1. hexagonal DyNi4B [P6/mmm, No. 191]: r2SCAN meta-GGA EPC constant λ 0.23, share of the total EPC constant due to the three lowest-frequency phonon branches 16 %, superconducting Tc without 4f moments 0.00 K, anisotropic superconducting Tc neglecting 4f magnetic moments 0.00 K, electronic specific heat coefficient γ including electron-phonon enhancement 6.2 mJ/(K² mol of formula units), spin-summed density of states at the Fermi energy 0.36 per eV per atom
2. alpha-V3S: r2SCAN meta-GGA EPC constant λ 0.62, share of the total EPC constant due to the three lowest-frequency phonon branches 15 %, critical temperature for superconductivity 4.6 K, superconducting Tc from anisotropic theory 4.8 K, McMillan superconducting critical temperature 5.0 K, superconducting transition temperature from the Allen–Dynes formula 5.2 K
3. tetragonal SrIr2Ge2 [I4/mmm, No. 139]: PBEsol + spin-orbit coupling EPC constant λ 0.23, share of the total EPC constant due to the three lowest-frequency phonon branches 42 %, critical temperature for superconductivity 0.00 K, superconducting Tc from anisotropic theory 0.00 K, electronic specific heat coefficient γ including electron-phonon enhancement 3.8 mJ/(K² mol of formula units), spin-summed density of states at the Fermi energy 0.26 per eV per atom
4. tetragonal Co2FeSi [P4/mmm, No. 123]: DFT (PBEsol) electron-phonon coupling strength in the minority spin channel 0.40, transport e-ph coupling strength of minority-spin electrons 0.40
5. tetragonal Nb5Ge3: r2SCAN meta-GGA EPC constant λ 0.43, share of the total EPC constant due to the three lowest-frequency phonon branches 7 %, critical temperature for superconductivity 0.59 K, superconducting Tc from anisotropic theory 0.60 K, McMillan superconducting critical temperature 0.66 K, superconducting transition temperature from the Allen–Dynes formula 0.67 K [experimental value: superconducting temperature 1.02 K]
6. Fe15Co [Pm-3m]: DFT (PBEsol) electron-phonon coupling strength in the minority spin channel 0.26, transport e-ph coupling strength of minority-spin electrons 0.28
7. rhombohedral LiSr4Tm3Se8 [R-3m, No. 166]: r2SCAN meta-GGA EPC constant λ 0.22, share of the total EPC constant due to the three lowest-frequency phonon branches 6 %, superconducting Tc without 4f moments 0.00 K, anisotropic superconducting Tc neglecting 4f magnetic moments 0.00 K, electronic specific heat coefficient γ including electron-phonon enhancement 10 mJ/(K² mol of formula units), spin-summed density of states at the Fermi energy 0.23 per eV per atom
8. PdPtAuIn [Pmmm]: r2SCAN meta-GGA EPC constant λ 0.13, share of the total EPC constant due to the three lowest-frequency phonon branches 38 %, critical temperature for superconductivity 0.00 K, superconducting Tc from anisotropic theory 0.00 K, electronic specific heat coefficient γ including electron-phonon enhancement 1.6 mJ/(K² mol of formula units), spin-summed density of states at the Fermi energy 0.15 per eV per atom
9. NbMo7 [P4/mmm]: r2SCAN meta-GGA EPC constant λ 0.27, share of the total EPC constant due to the three lowest-frequency phonon branches 11 %, critical temperature for superconductivity 0.00 K, superconducting Tc from anisotropic theory 0.00 K, electronic specific heat coefficient γ including electron-phonon enhancement 10 mJ/(K² mol of formula units), spin-summed density of states at the Fermi energy 0.43 per eV per atom
10. cubic PdAl2 [Fm-3m, No. 225]: r2SCAN meta-GGA EPC constant λ 0.42, share of the total EPC constant due to the three lowest-frequency phonon branches 54 %, critical temperature for superconductivity 0.40 K, superconducting Tc from anisotropic theory 0.41 K, McMillan superconducting critical temperature 0.50 K, superconducting transition temperature from the Allen–Dynes formula 0.51 K
11. orthorhombic Fe2Co [Cmmm, No. 65]: DFT (PBEsol) electron-phonon coupling strength in the minority spin channel 0.18, transport e-ph coupling strength of minority-spin electrons 0.19
12. tetragonal NdNi2As2 [P4/nmm, No. 129]: r2SCAN meta-GGA EPC constant λ 0.50, share of the total EPC constant due to the three lowest-frequency phonon branches 51 %, superconducting Tc without 4f moments 0.79 K, anisotropic superconducting Tc neglecting 4f magnetic moments 1.8 K, McMillan Tc neglecting 4f magnetic moments 0.90 K, superconducting Tc^AD with 4f magnetism ignored 0.92 K
13. tetragonal SrIr2In2 [I4/mmm, No. 139]: PBEsol + spin-orbit coupling EPC constant λ 0.30, share of the total EPC constant due to the three lowest-frequency phonon branches 54 %, critical temperature for superconductivity 0.00 K, superconducting Tc from anisotropic theory 0.00 K, electronic specific heat coefficient γ including electron-phonon enhancement 6.4 mJ/(K² mol of formula units), spin-summed density of states at the Fermi energy 0.42 per eV per atom
14. hexagonal Zr2Fe3Ge [P63/mmc, No. 194]: DFT (PBEsol) electron-phonon coupling strength in the minority spin channel 0.28, transport e-ph coupling strength of minority-spin electrons 0.29
15. tetragonal Sr7Bi3O2 [I4/mmm, No. 139]: PBEsol + spin-orbit coupling EPC constant λ 0.28, share of the total EPC constant due to the three lowest-frequency phonon branches 18 %, critical temperature for superconductivity 0.00 K, superconducting Tc from anisotropic theory 0.00 K, electronic specific heat coefficient γ including electron-phonon enhancement 14 mJ/(K² mol of formula units), spin-summed density of states at the Fermi energy 0.37 per eV per atom
16. orthorhombic NbNiAs [Pnma, No. 62]: r2SCAN meta-GGA EPC constant λ 0.11, share of the total EPC constant due to the three lowest-frequency phonon branches 19 %, critical temperature for superconductivity 0.00 K, superconducting Tc from anisotropic theory 0.00 K, electronic specific heat coefficient γ including electron-phonon enhancement 0.97 mJ/(K² mol of formula units), spin-summed density of states at the Fermi energy 0.12 per eV per atom
17. hexagonal ThCoGa [P-62m, No. 189]: PBEsol + spin-orbit coupling EPC constant λ 0.38, share of the total EPC constant due to the three lowest-frequency phonon branches 18 %, critical temperature for superconductivity 0.17 K, superconducting Tc from anisotropic theory 0.16 K, McMillan superconducting critical temperature 0.20 K, superconducting transition temperature from the Allen–Dynes formula 0.20 K
18. orthorhombic La3Pd4Ge4 [Immm, No. 71]: r2SCAN meta-GGA EPC constant λ 0.83, share of the total EPC constant due to the three lowest-frequency phonon branches 26 %, critical temperature for superconductivity 4.3 K, superconducting Tc from anisotropic theory 4.6 K, McMillan superconducting critical temperature 4.6 K, superconducting transition temperature from the Allen–Dynes formula 4.8 K [experimental value: electron–phonon coupling constant 0.55 (polycrystal, by McMillan's formula, McMillan formula from Tc and calorimetric Debye temperature), superconducting temperature 2.75 K]
19. orthorhombic CaZn [Cmcm, No. 63]: r2SCAN meta-GGA EPC constant λ 0.41, share of the total EPC constant due to the three lowest-frequency phonon branches 44 %, critical temperature for superconductivity 0.23 K, superconducting Tc from anisotropic theory 0.25 K, McMillan superconducting critical temperature 0.27 K, superconducting transition temperature from the Allen–Dynes formula 0.28 K
20. YbAuBi [P63mc]: r2SCAN meta-GGA EPC constant λ 0.27, share of the total EPC constant due to the three lowest-frequency phonon branches 46 %, critical temperature for superconductivity 0.00 K, superconducting Tc from anisotropic theory 0.00 K, electronic specific heat coefficient γ including electron-phonon enhancement 2.6 mJ/(K² mol of formula units), spin-summed density of states at the Fermi energy 0.29 per eV per atom
21. orthorhombic MnCoSi: DFT (PBEsol) electron-phonon coupling strength in the minority spin channel 0.88, transport e-ph coupling strength of minority-spin electrons 0.94
22. rhombohedral Zr2InN [R-3m, No. 166]: r2SCAN meta-GGA EPC constant λ 0.45, share of the total EPC constant due to the three lowest-frequency phonon branches 27 %, critical temperature for superconductivity 0.86 K, superconducting Tc from anisotropic theory 0.92 K, McMillan superconducting critical temperature 1.0 K, superconducting transition temperature from the Allen–Dynes formula 1.0 K
23. NiAs-type ScTe [P63/mmc]: PBEsol + spin-orbit coupling EPC constant λ 0.37, share of the total EPC constant due to the three lowest-frequency phonon branches 46 %, critical temperature for superconductivity 0.11 K, superconducting Tc from anisotropic theory 0.12 K, McMillan superconducting critical temperature 0.13 K, superconducting transition temperature from the Allen–Dynes formula 0.14 K
24. CaSn3 [Pm-3m]: PBEsol + spin-orbit coupling EPC constant λ 0.43, share of the total EPC constant due to the three lowest-frequency phonon branches 32 %, critical temperature for superconductivity 0.27 K, superconducting Tc from anisotropic theory 0.27 K, McMillan superconducting critical temperature 0.32 K, superconducting transition temperature from the Allen–Dynes formula 0.32 K
25. NiAs-type PtSb [P63/mmc, No. 194]: PBEsol + spin-orbit coupling EPC constant λ 0.62, share of the total EPC constant due to the three lowest-frequency phonon branches 55 %, critical temperature for superconductivity 1.5 K, superconducting Tc from anisotropic theory 1.8 K, McMillan superconducting critical temperature 1.7 K, superconducting transition temperature from the Allen–Dynes formula 1.8 K [experimental value: superconducting temperature 2.1 K (B8_1)]
26. orthorhombic NiRu3Al4 [Pmmm, No. 47]: r2SCAN meta-GGA EPC constant λ 0.24, share of the total EPC constant due to the three lowest-frequency phonon branches 24 %, critical temperature for superconductivity 0.00 K, superconducting Tc from anisotropic theory 0.00 K, electronic specific heat coefficient γ including electron-phonon enhancement 12 mJ/(K² mol of formula units), spin-summed density of states at the Fermi energy 0.51 per eV per atom
27. orthorhombic YNiSi3 [Cmmm, No. 65]: r2SCAN meta-GGA EPC constant λ 0.49, share of the total EPC constant due to the three lowest-frequency phonon branches 30 %, critical temperature for superconductivity 1.3 K, superconducting Tc from anisotropic theory 2.4 K, McMillan superconducting critical temperature 1.4 K, superconducting transition temperature from the Allen–Dynes formula 1.4 K [experimental value: electron–phonon coupling constant 0.43 (orthorhombic Cmmm, single crystal, by McMillan's formula, specific heat and Tc), superconducting temperature 1.36 K (by magnetisation, heat capacity and resistivity, on single crystals)]
28. trigonal Sc4Sn2CN [P-3m1, No. 164]: r2SCAN meta-GGA EPC constant λ 0.31, share of the total EPC constant due to the three lowest-frequency phonon branches 31 %, critical temperature for superconductivity 0.00 K, superconducting Tc from anisotropic theory 0.36 K, electronic specific heat coefficient γ including electron-phonon enhancement 11 mJ/(K² mol of formula units), spin-summed density of states at the Fermi energy 0.46 per eV per atom